Ba8AuIn2 in C2/m
functional: DFT-r2SCAN
bulk modulus K: 16 GPa

YMgAlSe4 in Imma
functional: r²SCAN+rVV10
bulk modulus K: 67 GPa

Nb₆RuAu in Pm-3
functional: DFT-r2SCAN
bulk modulus K: 208 GPa

rock salt TiC
functional: revPBE
bulk modulus K: 243 GPa
measured: bulk modulus = 242 GPa (rock-salt)

MgRh₃Sn₂ in Cmmm
functional: DFT-r2SCAN
bulk modulus K: 163 GPa

In₃Ga₃Sb₂As₂P₂ in Cm
functional: DFT-PBEsol
bulk modulus K: 58 GPa

LaCoAl in P4/nmm
functional: DFT-r2SCAN
bulk modulus K: 45 GPa

Sc₃CF₃ in R-3
functional: r²SCAN+rVV10
bulk modulus K: 78 GPa

rhombohedral As₂Te₃
functional: r²SCAN+rVV10
bulk modulus K: 34 GPa
measured: bulk modulus = 37 GPa (295 K, synchrotron powder XRD in a diamond anvil cell)

Sr₄CaYCu₄Co₂O₁₄ in C2/m
functional: r²SCAN+U
bulk modulus K: 123 GPa

Ba₃B₂N₄ in P2₁2₁2₁
functional: DFT-r2SCAN
bulk modulus K: 59 GPa

Nd₁₀S₁₉ in P4₂/n
functional: DFT-r2SCAN
bulk modulus K: 82 GPa

Cr2Ni9Zn in P4/mmm
functional: DFT-r2SCAN
bulk modulus K: 192 GPa

Lu2HSe in P4/nmm
functional: DFT-r2SCAN
bulk modulus K: 75 GPa

KNaAsH in P3m1
functional: HISS
bulk modulus K: 17 GPa

Ag₅F in Cm
functional: DFT-r2SCAN
bulk modulus K: 89 GPa

MoGa₂ in Cmcm
functional: r²SCAN+rVV10
bulk modulus K: 169 GPa

C₈H₆CrO₄ in P-1
functional: r²SCAN+rVV10
bulk modulus K: 11 GPa

Ba₂Ni₄Ga₃Sn in P-4m2
functional: DFT-r2SCAN
bulk modulus K: 60 GPa

LaRhPb₃ in I4mm
functional: DFT-PBEsol
bulk modulus K: 70 GPa

Sb in Cmce
functional: r²SCAN+rVV10
bulk modulus K: 25 GPa
measured: Sb (trigonal, R-3m): bulk modulus = 40.4 GPa (single crystal, 295 K, Reuss value from single-crystal elastic constants)

Sr₄Ag₂Mn₃O₈Se₂ in I4/mmm
functional: DFT-r2SCAN
bulk modulus K: 104 GPa

Zr₂WB₄N in R-3m
functional: DFT-r2SCAN
bulk modulus K: 283 GPa

Sc₂TaRu₅B₂ in P4/mbm
functional: DFT-r2SCAN
bulk modulus K: 239 GPa